Experiment gives Cd1 F6 Pd1 (R-3) a = 5.08, c = 14.39 Å (diffraction). DFT-PBEsol predicts that Cd1 F6 Pd1 (space group R-3, no. 148) (remark: doubtful) has a mean distance to the closest neighbouring atom of 1.963 Å, a lattice parameter c of 14.41 Å and a mean bond length between the Pd site and its 6 nearest neighbours of 1.925 Å. PBE+D3(BJ) predicts that a sheet of CuNi3I8 (space group C2/m) (1 layer) has a mean distance to the closest neighbouring atom of 2.699 Å, a vertical height h between the lowest and highest atoms of 3.368 Å, a lattice parameter along the a axis of 3.855 Å and a b lattice parameter of 13.60 Å. DFT-PBEsol gives the O4 Ti1 Zr1 (100) surface (space group Pmma, no. 51) (thickness t = 3.9 Å) a mean distance to the closest neighbouring atom of 1.896 Å, an extent of the slab's atomic coordinates along the surface normal of 2.456 Å and a smallest interatomic separation of 1.761 Å. DFT-PBEsol gives the (11-20) surface of InAlNSb (space group P3m1) (3.9 Å film) a mean distance to the closest neighbouring atom of 2.068 Å, an extent of the slab's atomic coordinates along the surface normal of 3.297 Å and a smallest interatomic separation of 1.786 Å.